DFT results

At the G0W0 with the Bethe-Salpeter equation (from r2SCAN) level, rhombohedral KO2Y in R-3m, no. 166 shows a calculated optical bandgap at the G0W0/BSE level of 5.85 eV, a lowest direct excitonic transition energy from G₀W₀ and the Bethe–Salpeter equation of 5.92 eV and a calculated exciton binding energy E_b accounted for in the optical band gap of 0.70 eV. At the r2SCAN+rVV10 level, tetragonal CaGeN2 in I-42d, no. 122 shows a minimum optical phonon frequency at q = 0 of 150 cm^-1, a max. Gamma-point phonon frequency (incl. LO/TO splitting) of 828 cm^-1 and an average polar-mode frequency ⟨ω⟩ of 216 cm^-1. According to r2SCAN+D3(BJ), an atomically thin sheet of 1T-HfSe2 in P-3m1, no. 164 (number of layers: 4) has an energy of cleavage of 0.36 J/m2. According to r2SCAN+rVV10, RbNdO2 in Fd-3m (no spin) has a heat of formation of -2.80 eV/atom. According to DFT-PBE, TiMoB2 in Pmc21 has an average volume per atom of 10.4 Å³/atom. According to DFT-r2SCAN, a neutral native Re interstitial in orthorhombic MoReS2Te2 in Imm2, no. 44 (24-atom supercell, elemental reference states) has an E_f of 3.54 eV. According to DFT-PBE, rhombohedral ordered Sc0.8In0.2N in R-3m, no. 166 has a heat of formation of -1.45 eV/atom. At the rev-vdW-DF2 level, graphite (C) in P63/mmc (-4.5% uniaxial strain along [11-20]) shows an energy difference ΔE with respect to the unstrained lattice of 61.04 meV/atom and a σ_uniaxial (tensile > 0) of -51.40 GPa. According to PBEsol+DMFT at 600 K with a fixed double counting, VSeS in P3m1 (double counting: fixed, kelvin: 600) has a magnetic-ion character at the poorer band edge in DMFT, set to 0 if gapless or if a wide band determines the gap of 0.0 %. At the DFT-r2SCAN level, tetragonal Cd2La4Sr in I4/mmm, no. 139 shows an average volume per atom of 34.2 Å³/atom. At the PET-OMAD-S (machine-learned potential) level, cubic Li4N3PZn4 in P-43m, no. 215 shows a heat of formation of -0.31 eV/atom. At the PW91 level, hexagonal ordered Ta0.5Nb0.5C in P-6m2, no. 187 shows a D(E) averaged from about 0.4 eV below to about 0.4 eV above E_F of 0.418 states/eV per atom. According to DFT-r2SCAN, B1 GaN has a total (electronic + ionic) dielectric constant of 52.2. Measurements on GaN (hexagonal, P63mc) find a static permittivity of 9 (298 K). At the DFT-r2SCAN level, hexagonal BIr in P63/mmc, no. 194 shows an average volume per atom of 10.4 Å³/atom. At the EAM (force field) level, tetragonal CoTi3 in P4/mmm, no. 123 shows a Hill shear modulus of 31.74 GPa, a Young's modulus (Voigt–Reuss–Hill average) of 87.31 GPa, a c11 of 137.5 GPa, a c12 of 94.33 GPa, a c13 of 117.0 GPa and a c33 of 128.9 GPa. According to DFT-r2SCAN, tetragonal Fe2GdSi2 in I4/mmm, no. 139 has an average volume per atom of 15.8 Å³/atom. At the r2SCAN+rVV10 level, orthorhombic CoCsO2 in Cmce, no. 64 shows a maximum local magnetic moment of 2.59 μ_B, a saturation magnetization of 0.00 T and a ferromagnetic stabilization energy relative to the lowest competing magnetic order of -180 meV per magnetic atom. In experiments on CoCsO2 (Cmce), the ordered moment is 2.628 μB (for Co, 300 K, neutron powder diffraction). According to PET-MAD, by classical dynamics, LiMgH3 in R3c (element: H, temperature: 600, vacancies: 2) has a log10 H self-diffusivity (or upper limit) in MD simulations with a universal machine-learned force field at T = 600 K and 2% H-site vacancy concentration of -6.23 cm²/s, a base-10 logarithm of the hydrogen ion conductivity (or its upper limit) at 600 K with 2% vacancies on the hydrogen sublattice from molecular dynamics using a universal machine-learning potential of -0.97 S/cm and an E_a for H diffusion (2% H-site vacancies, uMLIP-MD) of 0.31 eV. According to r2SCAN+rVV10, tetragonal CrNbO4 in I41md, no. 109 has a maximum local magnetic moment of 2.36 μ_B, a saturation magnetization of 0.00 T and a ferromagnetic stabilization energy relative to the lowest competing magnetic order of -3 meV per magnetic atom. According to PET-MAD-S 1.6 (machine-learned potential), hexagonal AsKSn in P63mc, no. 186 has a lattice thermal conductivity (κ_xx + κ_yy + κ_zz)/3 at 300 K of 3.275 W m⁻¹ K⁻¹, a 300 K lattice thermal conductivity (LTC) transverse to the c axis of 3.970 W m⁻¹ K⁻¹, a phonon thermal conductivity along the c-axis at 300 K of 1.885 W m⁻¹ K⁻¹ and a direction-averaged lattice contribution to the thermal conductivity at 300 K with every element isotopically pure of 3.325 W m⁻¹ K⁻¹. At the rSCAN level, a neutral missing Se atom (site 4 of 4) in monoclinic Pb2Se3Sn in P2/m, no. 10 (24-atom supercell, elemental reference states) (remark: doubtful: it includes the strain energy of another functional's geometry) shows an E_f of 2.30 eV. According to DFT-PBE, rock-salt CaS (+2.4% axial strain along [001] at fixed cross-section) (remark: doubtful) has a conduction-band effective mass of 0.43 m₀. According to DFT-r2SCAN, monoclinic HgNb2O6 in C2/m, no. 12 (remark: with a line 90% as strong at 292 cm⁻¹) has a Raman shift of the strongest line from 120 to 400 cm⁻¹ of 258 cm^-1. According to DFT-PBE, tetragonal Mg7Ni3Sc2Ti2 in P4/mmm, no. 123 has a heat of formation of -0.18 eV/atom.